Computed values

With HSE12s, we obtain for Cr3Si-type V₃Ge a mean atomic volume of 13.1 Å3/atom. Measurements on V3Ge (Pm-3n) find a volume of 13.55 Å³/atom (diffraction).
With r²SCAN, we obtain for PdZrF6 (space group Fm-3m) a Neel temperature of 32 K, a mean-field transition temperature TMF of 43 K, a θCW of -50 K and an energy width of the spin-wave spectrum of 12 meV.
Calculations on magnesium vanadium nitride (Mg₃VN₃) (space group Cmcm, No. 63) with r²SCAN shifted to the HSE06 gap yield a refractive index in the long-wavelength limit of 3.19, a high-frequency dielectric constant of 10.2, a birefringence in the long-wavelength limit of 1.862, a Δn at 589 nm of 0.735, an absorption threshold for vertical transitions at α = 1 μm⁻¹ of 1.40 eV and a calculated offset of the absorption onset above the band gap of 0.00 eV.
With a hybrid's calculation of manganese's light (HSE06 ΔSCF on r²SCAN+U's structure, scaled to measurement), we obtain for Al₃Ca₃SbSi₂O₁₄ (space group P321, No. 150) an emission energy Eem of Mn²⁺ of 1.998 eV.
Calculations on RbNi4As3 (space group P4/mmm) with r²SCAN yield an unscreened Drude plasma energy of 4.01 eV, a minimum unscreened plasma energy over polarizations of 0.68 eV, an energy of the lowest plasmon mode of 14.14 eV, a −Re(ε)/Im(ε) at a wavelength of 633 nm of 0.54, a solar absorptance at zero transmittance of 45 % and a fraction of daylight transmitted by a 10-nm-thick film of 40 %.
Calculations on HfPtZn₂ intermetallic (space group F4̄3m, No. 216) with r²SCAN yield an interband contribution to ε2 at 0.5 eV of 0.43, an interband contribution to ε2 at 0.75 eV of 4.7, an interband contribution to ε2 at 1 eV of 25, an interband contribution to ε2 at 1.25 eV of 38, an interband contribution to ε2 at 1.5 eV of 44 and an interband contribution to ε2 at 2 eV of 15.
With r²SCAN with HSE06 band edges, we obtain for Mg at the Ga position in ordered Ga₀.₂Al₀.₈P (space group Imm2, No. 44) (under the most favorable growth conditions for the defect) (remark: further charges may be stable) a charge-state +1 formation energy (EF at the VB maximum) of 2.35 eV, a charge-state 0 formation energy (EF at the VB maximum) of 1.54 eV and a charge-state -1 formation energy (EF at the VB maximum) of 1.82 eV.
With r²SCAN, we obtain for TiNb4Mn5 (space group P4/mmm) a bulk modulus B of 223 GPa.